Experiment gives SrNb2O6 (P21/c) a band gap of 4.18 eV (powder, UV-vis diffuse reflectance absorption edge).
Task: estimate the PBE0 result for strontium niobium oxide (SrNb2O6) (Pbcn, orthorhombic).
Answer: PBE0 band gap 6.14 eV